[DFT (r2SCAN)] Sn2Pt3Pd3Ge [P-62m, hexagonal]: volume = 16.7 Å³ per atom
[DFT-PBEsol] SrCd2As2 [C2/m]: unit-cell edge length a = 7.689 Å, cell parameter along the b axis = 4.447 Å, cell length c = 7.338 Å, density = 6.120 g/cm^3, average nearest-neighbor distance = 2.797 Å, Sr–neighbour distance averaged over the 6 closest atoms = 3.145 Å
[r²SCAN with spin-orbit coupling] PbCaLi2 [Fm-3m, cubic]: E_inv (r2SCAN, negative for inverted bands) = -0.43 eV
[r²SCAN+rVV10] ordered Sn0.2Ge0.8Te [I4/mmm, tetragonal]: volume = 27.4 Å³ per atom
[DFT-PBEsol] H-phase AlTi2C, +3% biaxial strain in the (0001) plane, other dimensions held: average nearest-neighbor distance = 2.323 Å, shortest bond length from Al to its first coordination sphere = 2.917 Å, longest center-to-vertex distance in the Al coordination polyhedron = 3.129 Å
[r²SCAN+rVV10] rhombohedral PbCsF3: heat of formation = -2.74 eV per atom
[r²SCAN+rVV10] cubic perovskite SrLiF3: net magnetic moment μ = 0.00 μ_B/atom
[DFT (r2SCAN)] Ba2BiSbO6 [R-3]: heat of formation = -2.24 eV per atom
[DFT-PBEsol] AgMo3 [Pm-3m, cubic]: room-temperature resistivity = 12.0 micro-ohm cm
[r²SCAN+rVV10] K2B2P2O7 [P-3m1, trigonal]: density = 2.91 g/cm^3, cohesive energy E_c = 5.44 eV per atom
[hybrid DFT (HSE06)] NbEuO4 [C2/c, monoclinic]: calculated E_g = 3.33 eV; vs experimental value: band gap = 4.73 eV (monoclinic fergusonite, powder, UV-vis diffuse reflectance)
[r²SCAN+rVV10] HgCs2SiO4 [I-4, tetragonal]: calculated direct band gap = 2.73 eV
[DFT-PBEsol] LiPF6 [R-3, rhombohedral]: elastic tensor component C33 = 61.35 GPa, elastic tensor component C44 = 22.08 GPa, Voigt-Reuss-Hill Poisson ratio ν_VRH = 0.141, aggregate compressional wave velocity V_P = 4.003 km/s, polycrystalline transverse sound velocity = 2.588 km/s, Debye characteristic temperature from elastic data = 379.6 K
[DFT (r2SCAN)] MoHf3N4 [P-6m2, hexagonal], on the lattice of Hf3ZrN4: electronic density of states near the Fermi level (within about 0.2 eV) = 0.553 states/eV per atom
[DFT (r2SCAN)] PbSnSe2 [R-3m]: volume = 28.2 Å³ per atom
[r²SCAN+rVV10] I-MoCu2S4 [I-42m, tetragonal]: density = 4.02 g/cm^3, energy above the convex hull of competing phases = 68 meV atom⁻¹, cohesive energy E_c = 4.32 eV per atom
[DFT (r2SCAN)] CuCl [P-3m1, trigonal]: heat of formation = -0.52 eV per atom; vs experimental value: CuCl (nantokite, F-43m): formation enthalpy = -0.711 eV/atom (298 K)
[isotropic Eliashberg theory in PBEsol] BeHfB [P63/mmc, hexagonal]: isotropic Eliashberg T_c = 0.5 K
[DFT-PBEsol] hexagonal La2O2S [P-3m1, trigonal], +1.5% biaxial strain in the (0001) plane: lowest optical phonon frequency at Γ (imaginary shown as negative) = 104.6 cm⁻¹, orientation-averaged phonon thermal conductivity at 300 K = 9.344 W/m·K, κ_L perpendicular to c at 300 K = 9.930 W/m·K, lattice thermal conductivity in the c direction at 300 K = 8.171 W/m·K, direction-averaged lattice contribution to the thermal conductivity at 300 K with every element isotopically pure = 9.356 W/m·K; vs experimental value: unstrained La2O2S (hexagonal, P-3m1): thermal conductivity = 0.05 W/(cm K) (single crystal)
[DFT (r2SCAN)] K3CuAu2As2 [C2/m]: heat of formation = -0.53 eV per atom
[r²SCAN+rVV10] In2TeSe2 [R3m]: net magnetic moment μ = 0.00 μ_B/atom
[DFT (r2SCAN)] AuLuGe [P63mc, hexagonal], +1.5% biaxial strain in the (0001) plane: strain energy = 6.627 meV atom⁻¹, mean in-plane stress σ_∥ (positive = tensile) = 3.466 GPa
[r²SCAN+rVV10] MnSeS [F-43m]: volume = 19.5 Å³ per atom
[DFT-PBEsol] TiBaF6 [R-3m, rhombohedral] (remark: without LO-TO splitting): highest phonon wavenumber at q = 0 (without LO–TO splitting) = 607 cm⁻¹